ScTiCr4 (I-4m2) | r²SCAN | net moment 0.00 μB per atom
NdSe₃ (Cmcm), on the lattice of NdTe3 | BEEF-vdW | net moment 0.75 μB per atom
FeZnAg₂O₄ (P2/m) | r2SCAN+U | net moment 0.52 μB per atom
InMnCdCl₅ (C2/c) | r2SCAN+U+rVV10 | net moment 0.00 μB per atom
TlFeP₂O₈ (I4̄m2) | r2SCAN+U | net moment 0.00 μB per atom
Co₂Zr₃ (C2/m) | r²SCAN | net moment 0.09 μB per atom
Rb2PuO3 (C2/m) | r2SCAN+U | net moment 0.67 μB per atom
LuFe2O4 (R-3m) | PBE+D3 (remark: D3 may have made this false; in its own antiferromagnetic order) | net moment 0.00 μB per atom [expt.: saturation moment per atom = 0.4143 μB (charge-ordered layered rhombohedral-derived, magnetisation)]
Nd2TbTaN4 (C2/c) | PBEsol (remark: 4f moments left out) | net moment 0.00 μB per atom
PdTe₄ (Pmna) | r2SCAN+rVV10 | net moment 0.00 μB per atom
SiB6 (R-3m) | r²SCAN | net moment 0.08 μB per atom
tetragonal silver indium disulfide | HSEsol | net moment 0.00 μB per atom
IrRuMgBa₃O₉ (P3̄m1) | r²SCAN | net moment 0.00 μB per atom
Ti3Rh2Pt (P4/mmm) | r²SCAN | net moment 0.00 μB per atom
ScFeRh4Ga2 (P4/mmm) | r²SCAN | net moment 0.00 μB per atom
ordered Ba₀.₅Sr₀.₅ (Fd3̄m) | r²SCAN | net moment 0.00 μB per atom
FeNd₂NaO₆ (P2₁) | r2SCAN+U (remark: 4f moments left out) | net moment 0.00 μB per atom
Fe₂TaZr (P4/mmm) | r²SCAN | net moment 0.00 μB per atom
Eu(OH)Br·2H₂O (P4/nmm) | r2SCAN+rVV10 | net moment 0.70 μB per atom
CrSn₃P₆O₂₄ (R3) | r²SCAN | net moment 0.00 μB per atom
TiLuO₃ (Cc) | r2SCAN+U | net moment 0.07 μB per atom
Pt₁₄MnMo (P4/mmm) | r²SCAN | net moment 0.00 μB per atom
GaPt₃Ru₃ (R3̄m) | r²SCAN | net moment 0.00 μB per atom